Compound	Space group	Case	Theory	Remark	Energy of formation [eV per atom]	measured
3R-MoS2	-	-	vdW-DF3-opt2	-	-1.0	MoS2 (P63/mmc): formation enthalpy -275.7 kJ/mol, or -0.9524 eV/atom (298 K)
Ba2ZrSe4	No. 139	-	vdW-DF3-opt2	-	-1.8	-
Sc12Co6Sb	No. 204	-	r²SCAN	-	-0.3	-
ordered In0.25Ga0.75Sb	No. 215	-	r2SCAN+rVV10	-	-0.2	-
Li5NbO5	No. 12	-	r²SCAN	-	-2.4	-
Ir5Co3	No. 123	-	SevenNet-l3i5 (machine-learned potential)	-	0.0	-
LiCd3PS6	No. 9	-	r²SCAN	-	-0.8	-
Ag2Sb	No. 12	-	r²SCAN	-	0.1	-
HfW2NbSi4	Pmm2	-	LDA	doubtful: it includes the strain energy of another functional's geometry	-0.3	-
B3AlP3As	No. 25	-	LAK	-	-0.3	-
KLi6AsO6	No. 166	-	r²SCAN	-	-2.0	-
Hf4Al3	No. 191	-	r²SCAN	-	-0.4	-
Al3BP3Sb	Pmm2	-	BEEF-vdW	-	-0.2	-
La2YSb2	P4/mbm	-	r²SCAN	doubtful: it includes the strain energy of another functional's geometry	-1.2	-
ordered Mg0.5Zn0.5Se0.5S0.5	No. 33	-	r2SCAN+D3(BJ)	doubtful: it includes the strain energy of another functional's geometry	-1.2	-
BeCdSn2P4	No. 82	-	vdW-DF3-opt1	-	-0.1	-
K3Ag2Zr4F23	No. 14	-	r²SCAN	-	-3.4	-
K2CdNpS4	No. 10	-	r2SCAN+rVV10	-	-1.5	-
K2SrPb2Se4	No. 12	-	LDA	doubtful: it includes the strain energy of another functional's geometry	-1.0	-
Zn0.629Pb0.371Te	No. 216	random substitutional alloy	r2SCAN+rVV10	The cell didn't keep the structure that is given, since its atoms moved up to 1.3 Å from their sites and it was strained by 11%, so its values are those of a distorted form	-0.4	-
CaYIn4	Pmmm	-	r²SCAN	-	-0.5	-
LaYAu4	P4/mmm	-	r²SCAN	-	-0.9	-
LuCoC2	Amm2	-	HSE	-	-0.2	-
K3Y(BO3)2	Pnnm	-	r²SCAN	-	-2.7	-
C4H6N4O4	No. 2	-	r2SCAN+rVV10	-	-0.5	-
K2PtCl6-type Rb2MoBr6	-	-	r2SCAN+U+rVV10	-	-1.3	-
TlInNpBr6	No. 102	-	r2SCAN+U	-	-1.3	-
ordered ZrMoSi0.5Ge0.5	No. 11	-	r²SCAN	-	-0.7	-
chalcopyrite CdSnP2	No. 122	-	HSE	-	-0.2	formation enthalpy -89.8 kJ/mol
CaSc2O4	Cmcm	-	r²SCAN	-	-3.7	-
ordered Cs0.75Na0.25MgTeCl	No. 215	-	r2SCAN+rVV10	-	-1.6	-
Sc3TaCo4	No. 47	-	r²SCAN	-	-0.3	-